Calculated properties

formula  space group  case  observed  theory  remark  result
MgSn2Se4  C2  -  -  DFT-HSE06  -  calculated band gap 1.27 eV
ScCo2Ni4  I4/mmm  -  -  DFT-r2SCAN  -  volume-normalized absorption cross section of a small nanosphere in water (400–700 nm) 12 μm²/μm³; volume-normalized absorption cross section of a small nanosphere in water (700–1350 nm) 4.0 μm²/μm³
Ba6N3Br2Cl  C2/m  -  -  DFT-r2SCAN  -  electronic band gap at the r2SCAN level without SOC 1.24 eV
TaNbIr6  P-6m2  -  -  TM  -  density of electronic states g(E) within roughly 0.2 eV on either side of the Fermi level 0.333 states/eV per atom
Ti5Mn4  C2/m  -  -  DFT-r2SCAN  -  net magnetic moment μ 0.00 μB per atom
LiTePSe  R3m  -  -  DFT (LDA)  doubtful: the gap is so narrow that the bands may be inverted  effective mass of electrons 0.07 mₑ
LiPTeO5  P-1  -  -  DFT-r2SCAN  -  occupation n_3p per P atom 1.1; mean energy of the filled phosphorus 3p states measured from the valence band edge -5.38 eV; occupation n_5s per Te atom 1.5; mean energy of the filled tellurium 5s states measured from the valence band edge -8.52 eV; occupation n_5p per Te atom 1.8; mean energy of the filled tellurium 5p states measured from the valence band edge -4.97 eV
TiTa3Ru4  Pmmm  -  -  DFT-r2SCAN  -  average QTAIM charge of Ti 1.47 e; average QTAIM charge of Ta 1.18 e; average QTAIM charge of Ru -1.25 e
BiCdSe2I  C2/m  -  -  r2SCAN+rVV10 and r2SCAN  -  electron–LO-phonon coupling constant αe 1.28; electron polaron binding energy Ep 21 meV; electron polaron effective mass 0.37 mₑ; Fröhlich electron-phonon coupling parameter for holes 2.01; hole polaron binding energy 33 meV; m_pol (holes) 1.2 mₑ
BaAg2SnSe4  I222  -  -  HSE06 + spin-orbit coupling  -  undoped conductivity σ divided by scattering time τ at 600 K 0.00047 ×10¹⁸ per Ω m s; undoped conductivity σ divided by scattering time τ at 900 K 0.015 ×10¹⁸ per Ω m s
KHTeOF4  P2_1  mobile electrons  -  r2SCAN + spin-orbit coupling  -  maximum PF/τ at 300 K 6.4 ×10¹⁰ W/(m K² s); maximum PF/τ at 600 K 15 ×10¹⁰ W/(m K² s); maximum PF/τ at 900 K 18 ×10¹⁰ W/(m K² s)
CdAlSbTe  R3m  -  -  r2SCAN+rVV10 and r2SCAN  -  electron–LO-phonon coupling constant αe 0.172; electron polaron binding energy Ep 4.3 meV; electron polaron effective mass 0.10 mₑ; Fröhlich electron-phonon coupling parameter for holes 0.346; hole polaron binding energy 8.7 meV; m_pol (holes) 0.40 mₑ
Ga2Al3N5  Imm2  -  Al0.6Ga0.4N (alloy, wurtzite, P63mc): band gap 4.72 eV (film, 295 K, optical transmission)  DD-r2SCANH  -  calculated Eg (direct) 4.885 eV
MgSn2O2(PO4)2  Fdd2  -  -  r2SCAN + spin-orbit coupling  -  spin-orbit-induced spin splitting in the valence band 0.00 meV; magnitude of the conduction-band spin splitting 0.00 meV
SrIr2Ga5  Immm  -  -  DFT-r2SCAN  -  average QTAIM charge of Sr 1.40 e; average QTAIM charge of Ir -1.46 e; average QTAIM charge of Ga 0.31 e
Fr2HF  I4_1/amd  -  -  r2SCAN+rVV10  -  average QTAIM charge of Fr 0.83 e; average QTAIM charge of H -0.75 e; average QTAIM charge of F -0.90 e